formula, space group, case, functional, remark, result, experiment
TiAlCsO4, R3m, -, DFT (r2SCAN), -, net magnetization 0.00 μ_B/atom, -
Rh3Y2Si5, Ibam, -, DFT (r2SCAN), -, density 6.38 g/cm3; signed distance to the hull of all other phases (positive above) -24 meV/atom; E_coh per atom 5.82 eV/atom; electronic density of states at the Fermi level N(EF) 0.38 per eV per atom, -
phosphorus, P6/mmm, -, DFT (PBE), -, density 3.48 g/cm3; signed distance to the hull of all other phases (positive above) 471 meV/atom; E_coh per atom 3.04 eV/atom; electronic density of states at the Fermi level N(EF) 0.42 per eV per atom, "P (P4 (white), I-43m): cohesive energy 314.64 kJ/mol (enthalpy of atomisation); P (P4 molecular solid): density 1.82 g/cm³ (298 K)"
Nb2Ti, P-3m1, with the lattice vectors of TiW2, MACE-MPA-0 (machine-learned potential), -, C44 40.70 GPa; VRH Poisson's ratio 0.437; polycrystalline longitudinal sound velocity 6.028 km/s; polycrystalline shear wave velocity 2.012 km/s; θD^el 269.9 K, -
ordered W0.5Mo0.5SSe, P-6m2, "As_S, +1.5% biaxial strain in the (0001) plane (indexed on the ordered cell), 25% As doping", MS2, -, calculated HOMO-LUMO energy gap ΔEHL 0.000 eV, -
LiSbTe2, R-3m, temperature: 300, "PET-OMAD, anharmonic (SCPH) (on a structure that the potential relaxed and DFT didn't)", -, "lowest static phonon frequency in the supercell at 300 K (SCPH, machine-learned potential) 19 cm^-1; lowest static phonon frequency among unit-cell-doubling modes at 300 K from SCPH using a machine-learning interatomic potential 26 cm^-1; static ω(Γ) of the lowest optical mode, if IR-active, at T = 300 K (SCPH, MLIP) 57 cm^-1; anharmonicity measure σ^A at 300 K (SCPH, MLIP) 0.37; SCPH phonon free energy at 300 K using a machine learning interatomic potential -57.8 meV/atom; minimum T with no imaginary phonon modes (SCPH + MLIP) 0.0 K", -
simple hexagonal tin, -, non-spin-polarized, DFT (PBE), -, volume per atom 28.4 Å^3/atom, "Sn (I41/amd): volume 27.06 Å³/atom (298 K, diffraction)"
AlRuTaTi, P4mm, -, PET-MAD-S 1.6 (machine-learned potential), without LO-TO splitting, highest Γ-point phonon frequency 312 cm^-1, -
K4HfO4, P-1, temperature: 300, "Boltzmann equation in PET-MAD, on a structure that the potential relaxed and DFT didn't", -, "Tr(κL)/3 at 300 K (BTE, ML interatomic potential) 1.38 W/mK; lattice thermal conductivity along the most conductive direction at 300 K from the Boltzmann transport equation with a machine-learned potential 1.52 W/mK; LTC in the most thermally resistive direction at 300 K from the phonon Boltzmann equation with MLIP force constants 1.22 W/mK; anisotropy factor κ_lat(max)/κ_lat(min) at T = 300 K from the BTE with MLIP force constants 1.24; mean lattice contribution to the thermal conductivity at 300 K with all elements monoisotopic (Boltzmann equation, machine-learnt potential) 1.38 W/mK; MLIP-BTE average phonon linewidth normalized by frequency at 300 K 5.1 %", -
PdPrSb, F-43m, -, DFT (r2SCAN), -, volume per atom 25.8 Å^3/atom, -
KSiON, Pca21, -, DFT (r2SCAN), -, K0 95 GPa, -
Ga5Au, I4/mcm, "wavelength: 633, thickness: 10", DFT (PBEsol), -, average 700–1350 nm optical absorption per particle volume for a small spherical nanoparticle in water 1.7 μm² per μm³; ⟨ε2^inter⟩ (λ = 800–2500 nm) 95.1, -
ordered WS0.5Se1.5, P2/m, -1% (001) biaxial strain, optB88-vdW, -, elastic strain energy 3.060 meV/atom; mean in-plane normal stress in the tension-positive convention -2.392 GPa, -
KPt2InS6, C2/m, -, DFT (r2SCAN), -, calculated Eg 1.97 eV, -
V, Im-3m, at 3 GPa, DFT (PBEsol), -, K0 209 GPa, "V (Im-3m) at ambient pressure: bulk modulus 156 GPa (polycrystal, 298 K)"
BiTlK2, P63/mmc, -, DFT (PBE), -, formation energy -0.27 eV/atom, -